First-principles data

Q: What does r2SCAN give for tetragonal intermetallic ScZn$_{12}$ (I4/mmm)?
A: The net moment is 0.0 μB per atom.

Q: What does r2SCAN give for hexagonal nickel niobium selenide NiNb$_4$Se$_8$ (P6$_3$/mmc)?
A: The net moment is 0.1 μB per atom.

Q: What does r²SCAN+rVV10 give for orthorhombic Ba$_3$BAsS$_7$ (Pnma)?
A: The mean phonon frequency (Ba) is 79 cm-1, the mean phonon frequency (B) is 627 cm-1, the mean phonon frequency (As) is 232 cm-1 and the mean phonon frequency (S) is 221 cm-1.

Q: What does r²SCAN+SOC give for trigonal Bi$_2$Ge$_2$Se$_5$ (P-3m1) (remark: The undoped crystal's own electrons and holes change the coefficient by 10 μV/K or more up to 10¹⁹ per cm³ at 600 K and up to 10²⁰ at 900 K, and the second set's often at heavier doping and lower temperature too. Those values hang on the gap, and on giving electrons and holes the same relaxation time. r2SCAN usually makes a gap too narrow. HSE06 gives these bands a gap of 0.39 eV)?
A: The undoped conductivity over relaxation time (300 K) is 0.0094 ×10¹⁸ per Ω m s, the undoped conductivity over relaxation time (600 K) is 0.36 ×10¹⁸ per Ω m s and the undoped conductivity over relaxation time (900 K) is 1.6 ×10¹⁸ per Ω m s.

Task: estimate the r2SCAN result for an orthorhombic barium lead titanium oxide Ba$_2$PbTiO$_6$(110) slab (Amm2).
Answer: surface energy 1.1 J/m²

Q: What does r2SCAN give for trigonal NiY$_6$Si$_2$S$_{14}$ (P3)?
A: The elastic constant (C15) is -0.8 GPa.

Q: What does HSE06+D3 give for rhombohedral calcium magnesium bismuth bromide CaMgBiBr (R-3m) (in the unit cell of CaMgBiI)?
A: The lowest optical phonon at the zone centre (negative if imaginary) is 32.90 cm⁻¹.

Task: estimate the r2SCAN result for NbAs (Pnma).
Answer: elastic constant (C11) 218 GPa, elastic constant (C12) 83.7 GPa, elastic constant (C13) 143 GPa, elastic constant (C22) 187 GPa, elastic constant (C23) 117 GPa and elastic constant (C33) 243 GPa

Task: estimate the r²SCAN+U result for monoclinic silver nickel fluoride AgNiF$_5$ (C2/c).
Answer: electron density of states mass 13 m_e, effective density of conduction states at 300 K 1.2e+21 per cm³, distance to the next conduction band of its spin 0.00 eV, hole mass 3.3 m_e, hole density of states mass 8.7 m_e and effective density of valence states at 300 K 6.5e+20 per cm³

Q: What does r²SCAN+rVV10 give for AgCu2SbTe4 (I-42m)?
A: The states at the Fermi level per eV per atom of its element (Ag 4d) is 0.036, the states at the Fermi level per eV per atom of its element (Cu 3d) is 0.082, the states at the Fermi level per eV per atom of its element (Sb 5s) is 0.055, the states at the Fermi level per eV per atom of its element (Sb 5p) is 0.021, the states at the Fermi level per eV per atom of its element (Te 5s) is 0.004 and the states at the Fermi level per eV per atom of its element (Te 5p) is 0.16.

Q: What does r2SCAN give for tetragonal magnesium platinum antimonide MgPt$_5$Sb (P4/mmm)?
A: The permittivity at 633 nm (ε1) is -6.5 and the permittivity at 633 nm (ε2) is 35.

Task: estimate the r²SCAN+rVV10 result for tetragonal strontium lanthanum telluride SrLa$_2$Te$_4$ (I-42d).
Answer: rms displacement at 298 K (Sr, c) 0.119 Å, rms displacement at 298 K (Sr, perpendicular to c) 0.103 Å, rms displacement at 298 K (La, c) 0.094 Å, rms displacement at 298 K (La, perpendicular to c) 0.101 Å, rms displacement at 298 K (Te, c) 0.099 Å and rms displacement at 298 K (Te, perpendicular to c) 0.098 Å

Q: What does HSE06 give for the Ga-Hf pair (GaSi–HfSi) in low quartz (SiO$_2$) (remark: Ga_Si–Hf_Si(-1) is lower with its parts further apart; shallow levels aren't counted)?
A: The lowest stable charge is -1 e.

Q: What does HSE06 give for a Pd vacancy (VPd) in monoclinic PdP$_2$O$_6$ (C2/c) (remark: The perfect crystal gains by a distortion that a defect or a carrier set off in another calculation, so it is probably unstable at 0 K, and these numbers are for the undistorted form)?
A: The transition level above valence band (0/-1) is 1.25 eV, the transition level below conduction band (0/-1) is 2.65 eV, the transition level above valence band (-1/-2) is 1.31 eV and the transition level below conduction band (-1/-2) is 2.59 eV.

Task: estimate the DD-RSH-CAM result for F on S's site in Cd4Te3S (Pmn21).
Answer: transition level above valence band (+1/-1) 1.61 eV and transition level below conduction band (+1/-1) 0.45 eV

Task: estimate the r2SCAN result for LaZn2Ge2 (I4/mmm).
Answer: mean Bader charge (La) 1.55 e, mean Bader charge (Zn) -0.11 e and mean Bader charge (Ge) -0.66 e

Task: estimate the HSE06+D3 result for trigonal Cu$_6$Ge$_2$HI$_7$ (P3m1).
Answer: volume 25 Å³ per atom

Task: estimate the r²SCAN with HSE06 band edges result for B on Sn's site in BaGaSnH (P3m1).
Answer: unpaired electrons (charge 0) 1 and unpaired electrons (charge -1) 0.00

Q: What does r2SCAN give for tetragonal TaScSbO$_6$ (P4$_2$nm)?
A: The wavelength (dip in reflectance) is 440 nm and the reflectance (dip in reflectance) is 10 %.

Q: What does r²SCAN+rVV10 give for monoclinic thallium barium zinc bromide (TlBaZnBr₅) (C2/c)?
A: The mean Bader charge (Tl) is 0.73 e, the mean Bader charge (Ba) is 1.57 e, the mean Bader charge (Zn) is 1.04 e and the mean Bader charge (Br) is -0.67 e.

Q: What does PBEsol+D3 give for hexagonal BBr$_3$ (P6$_3$/m) (at p = 3 GPa)?
A: The lowest optical phonon at the zone centre (negative if imaginary) is 52.55 cm⁻¹.

Task: estimate the HSE06 result for Nb2Ni (Cmmm) (Cmmm order).
Answer: density of states within about 0.4 eV of the Fermi level 0.804 states/eV per atom

Task: estimate the r2SCAN result for tetragonal lanthanum zinc gallium germanide LaZn$_2$GaGe (P4/nmm).
Answer: mean Bader charge (La) 1.49 e, mean Bader charge (Zn) -0.07 e, mean Bader charge (Ga) -0.38 e and mean Bader charge (Ge) -0.97 e

Task: estimate the HSE06 result for Co on La's site in amorphous La2O3 (mean over sites) (remark: this method failed its lab check; a learned potential made the glass).
Answer: transition level above valence band (+1/0) 0.71 eV, transition level below conduction band (+1/0) 4.04 eV, transition level above valence band (0/-1) 1.84 eV, transition level below conduction band (0/-1) 2.92 eV, transition level above valence band (-1/-2) 3.66 eV and transition level below conduction band (-1/-2) 1.10 eV

Task: estimate the r²SCAN+SOC result for SrGaSbO (P63mc).
Answer: undoped conductivity over relaxation time (a, 600 K) 0.00014 ×10¹⁸ per Ω m s, undoped conductivity over relaxation time (a, 900 K) 0.012 ×10¹⁸ per Ω m s, undoped conductivity over relaxation time (c, 600 K) 6e-06 ×10¹⁸ per Ω m s and undoped conductivity over relaxation time (c, 900 K) 0.00041 ×10¹⁸ per Ω m s

Task: estimate the HSE06+SOC result for electrons in BaBi2Se4 (Cmcm).
Answer: Seebeck coefficient at 900 K (doping 1e+18 per cm³) -166 μV/K, Seebeck coefficient at 900 K (doping 1e+19 per cm³) -204 μV/K and Seebeck coefficient at 900 K (doping 1e+20 per cm³) -108 μV/K

Q: What does r2SCAN give for tetragonal intermetallic HfRh$_2$Ag (P4/mmm)?
A: The absorption of a small sphere in water (400 to 700 nm) is 7.4 μm²/μm³ and the absorption of a small sphere in water (700 to 1350 nm) is 5.3 μm²/μm³.

Q: What does r2SCAN give for orthorhombic strontium calcium germanide SrCa$_3$Ge$_2$ (Pmc2$_1$) (at T = 600 K)?
A: The median free path (heat carriers) is 6.6 nm, the median speed (heat carriers) is 2.3 km/s and the median lifetime (heat carriers) is 2.6 ps.

Task: estimate the r2SCAN result for tetragonal YOCl (P4/nmm).
Answer: isochoric specific heat at 298 K 0.456 J/(g K)

Task: estimate the PBE0 result for the C-Ca pair (CN–CaAl) in aluminum nitride AlN (remark: C_N–Ca_Al(+4) may not be converged).
Answer: binding energy (positive if they attract) (C_N(+3) + Ca_Al(+1) → C_N–Ca_Al(+4)) 3.40 eV

Q: What does r2SCAN give for tetragonal lanthanum cobalt ruthenium germanide LaCoRuGe$_2$ (I-4m2)?
A: The colour CIELAB (L*) is 73, the colour CIELAB (a*) is -4, the colour CIELAB (b*) is 4 and the colour CIELAB (C*) is 6.

Q: What does SCAN+rVV10 give for CoPt (P4/mmm) (on the lattice of RuPt)?
A: The net moment is 1.2 μB per atom.
Experimentally, unstrained CoPt (P4/mmm) has a net moment of 1.2 μB/atom.